Calculated properties

Compound, Symmetry, System, experimental value, Method, Remark, Result
tetragonal In2CuAgS4, "I-42m, No. 121", F-for-S substitution (F_S), -, DFT-HSE06, -, transition level above valence band (+1/0) 1.07 eV; transition level below conduction band (+1/0) 0.01 eV
cubic RhFe4Cr, "F-43m, No. 216", -, -, DFT (LDA), doubtful, longitudinal speed of sound in a polycrystal 6.783 km/s; transverse speed of sound in a polycrystal 3.856 km/s; elastic Debye temperature 574.3 K
tetragonal InAuAgPd, "I-4m2, No. 119", -, -, DFT-r2SCAN, -, bulk modulus 129 GPa
tetragonal AgAuMg2Ba (100) surface, "I4mm, No. 107", 6.7-Å-thick slab, -, PET-OMAD-S (machine-learned potential), -, surface energy 0.69 J/m2
tetragonal LiPdSr2, "P4/mmm, No. 123", -, -, DFT-PBEsol, -, lowest optical phonon at the zone centre (negative if imaginary) 57.18 cm⁻¹
tetragonal Sr4SbAsO, "I4mm, No. 107", F-for-O substitution (F_O), -, r²SCAN+rVV10 with HSE06 band edges, further charges may be stable, transition level above valence band (+1/0) 1.73 eV; transition level below conduction band (+1/0) 0.01 eV
rhombohedral Cd4HgS5, "R3m, No. 160", -, -, DD-r²SCANH with spin-orbit coupling, -, theoretical band gap 1.84 eV
Co2Ni2PtAl5, P2/m, -, -, DFT-PBEsol, -, volume 12.1 Å³/atom
monoclinic Ni2Se2O7, "Cm, No. 8", -, -, r²SCAN+U+rVV10, -, "electrons per atom (filled shells, Ni 3d) 8.2; band centre from the valence band top (filled shells, Ni 3d) -2.40 eV; electrons per atom (filled shells, Se 4p) 1.7; band centre from the valence band top (filled shells, Se 4p) -5.13 eV; electrons per atom (filled shells, O 2p) 4.9; band centre from the valence band top (filled shells, O 2p) -2.86 eV"
orthorhombic NbTiN, "Pmmn, No. 59", -, -, DFT-r2SCAN, -, energy of formation -1.23 eV/atom
hexagonal Fe3CrZr2, "P63/mmc, No. 194", -, -, DFT-r2SCAN, -, states at the Fermi level per eV per atom of its element (Zr 4d) 0.73; states at the Fermi level per eV per atom of its element (Cr 3d) 1.00; states at the Fermi level per eV per atom of its element (Fe 3d) 0.54
BaCaZnSb2, Cmc21, at 300 K, -, r²SCAN+rVV10, -, lattice thermal conductivity within one 100 nm grain (a) 1.9 W/(m K); lattice thermal conductivity within one 100 nm grain (b) 1.3 W/(m K); lattice thermal conductivity within one 100 nm grain (c) 1.2 W/(m K)
alpha-Sr3(PO4)2, R-3m, electrons, -, HSE06 + spin-orbit coupling, -, Seebeck coefficient at 900 K (doping 1e+18 per cm³) -586 μV/K; Seebeck coefficient at 900 K (doping 1e+19 per cm³) -391 μV/K; Seebeck coefficient at 900 K (doping 1e+20 per cm³) -221 μV/K; Seebeck coefficient at 900 K (doping 1e+21 per cm³) -119 μV/K
NaLuTe2, R-3m, -, -, DFT-r2SCAN, -, theoretical band gap 1.60 eV
film of tetragonal Zr5Te4(110) on tetragonal Co2B(101), -, -, -, r²SCAN+rVV10, -, work of separation 2.08 J/m²; shortest distance across 2.48 Å; contact potential -0.818 eV
rhombohedral ScYPTe, "R3m, No. 160", -, -, DFT-r2SCAN, -, "band centre from the Fermi level (filled shells, Te 5s) -11.90 eV; electrons per atom (filled shells, Te 5p) 4.6; band centre from the Fermi level (filled shells, Te 5p) -3.49 eV"
α-SrSiO3, "C2/c, No. 15", -, -, DFT-r2SCAN, -, electron density of states mass 0.47 m_e; effective density of conduction states at 300 K 8.2e+18 per cm³; distance to the next conduction band 1.38 eV; hole mass 8.7 m_e; hole density of states mass 12 m_e; effective density of valence states at 300 K 1.1e+21 per cm³
monoclinic CoO2, "C2/m, No. 12", -, -, r²SCAN+U, -, energy above hull 159 meV/atom; density 4.81 g/cm³
single-layer WSe2 supported on Pd(110), -, -, -, r²SCAN+rVV10, -, unrelaxed work of separation 1.40 J/m²; spacing 2.30 Å; work function of the contact 4.77 eV
tetragonal VAg2CdS4, "I-4, No. 82", -, -, PET-OMat-S (machine-learned potential), -, volume 23.3 Å³/atom
trigonal TaCrYO6, "P-31c, No. 163", -, -, r²SCAN+U shifted to the HSE06 gap, -, refractive index at long wavelengths 2.15; electronic permittivity 4.63; refractive index at 589 nm 2.28; birefringence at long wavelengths 0.112; birefringence at 589 nm 0.111; onset of direct absorption at 1 per μm 2.44 eV
cubic Ti4Ag3LaO12, "Im-3, No. 204", -, -, DFT-r2SCAN, -, states at the Fermi level per eV per atom of its element (Ag 4d) 0.76; states at the Fermi level per eV per atom of its element (La 5d) 0.017; states at the Fermi level per eV per atom of its element (La 4f) 0.005; states at the Fermi level per eV per atom of its element (Ti 3d) 0.19; states at the Fermi level per eV per atom of its element (O 2p) 0.17
tetragonal AuRbO, "I4/mmm, No. 139", -, -, DFT-r2SCAN, without LO-TO splitting, top optical phonon 550 cm-1
tetragonal AuTiZr2, "P4/mmm, No. 123", -, -, DFT-HSE06, -, density of states within about 0.2 eV of the Fermi level 0.630 states/eV per atom; mean Fermi velocity 2.996 10⁵ m/s
orthorhombic PdIrLa2, "Amm2, No. 38", -, -, DFT-r2SCAN, -, shear modulus 21.5 GPa; Young's modulus 59.4 GPa; Poisson ratio 0.38; density 9.73 g/cm³; hydrostatic bulk modulus 83.2 GPa; universal anisotropy index 1.2
Hg5Se2Te3, R3m, -0.75% uniaxial strain along [1-100], -, DFT-r2SCAN, -, lowest optical phonon at the zone centre (negative if imaginary) 15.18 cm⁻¹
hcp Sc, P63/mmc, "(10-11) surface, ending in Sc over Sc", Sc (P63/mmc): work function 3.5 eV, DFT-r2SCAN, -, work function 3.33 eV
orthorhombic InGdBa2Te5, "Cmc21, No. 36", -, "volume 35.32 Å³/atom (153 K, diffraction)", AM05, -, volume 35.8 Å³/atom
tetragonal Li2O, "P42/mnm, No. 136", for T = 600 K, -, DFT-r2SCAN, -, lattice thermal conductivity (a) 7.6 W/(m K); lattice thermal conductivity (b) 7.6 W/(m K); lattice thermal conductivity (c) 13 W/(m K)
tetragonal Ta5Se2, "I4/mmm, No. 139", -, -, DFT-r2SCAN, -, plasma energy 3.6 eV; root mean square Fermi speed 0.37 ×10⁶ m/s; states of both spins at Fermi level 0.69 per eV per atom; electron phonon coupling lambda 0.87; transport electron phonon coupling 0.73; phonon energy below which half of the transport coupling lies 13 meV
orthorhombic Ga9Ru2Ca3, "Immm, No. 71", -, -, DFT-r2SCAN, -, mean interband ε2 from 800 to 2500 nm 35
TlDySe2, R-3m, -, -, r²SCAN+rVV10 shifted to the HSE06 gap, -, refractive index at long wavelengths 2.76; electronic permittivity 7.60; refractive index at 589 nm 3.03; birefringence at long wavelengths 0.098; birefringence at 589 nm 0.129; onset of direct absorption at 1 per μm 2.79 eV